crystal; symmetry; expt.; functional; result
Cu3Zn2O5; C2, No. 5; -; PET-OMat, harmonic, at constant volume, on a structure that the potential relaxed and DFT didn't; lattice specific heat Cv at 298 K (harmonic phonons, ML potential) 205 J/(mol K)
BaZnSb2; P4/nmm; BaZnSb2 (SrZnBi2 type, I4/mmm): density = 6.12 g/cm³ (single crystal, X-ray density, X-ray diffraction); r2SCAN+rVV10; "formation energy relative to the convex hull 6 meV/atom; cohesive energy (E_coh) 3.13 eV/atom; electronic density of states at the Fermi level N(EF) 0.10 per eV per atom; band value of the electronic specific heat coefficient 0.96 mJ/(mol K²); mass per unit volume 6.23 g cm⁻³; energy of formation including the spin-orbit interaction -0.752 eV/atom"
monoclinic tungsten trioxide (WO3); P21/c, No. 14; standard entropy = 75.92 J/(mol K) (298.15 K, evaluated compilation); a learned potential, harmonic, on a structure that the potential relaxed and DFT didn't; "upper-to-lower edge frequency ratio of the lowest phonon band gap (machine-learning potential, 1 if no gap) 1.29; vibrational zero-point energy calculated with a machine learning force field 76.6 meV/atom; vibrational entropy at 298 K from a machine-learning potential 74.8 J/(mol K)"
Pd2Ag5; C2/m, No. 12; -; r2SCAN; "formation energy relative to the convex hull 0.0 meV/atom; cohesive energy (E_coh) 3.30 eV/atom; electronic density of states at the Fermi level N(EF) 0.25 per eV per atom; band value of the electronic specific heat coefficient 4.20 mJ/(mol K²); mass per unit volume 10.82 g cm⁻³"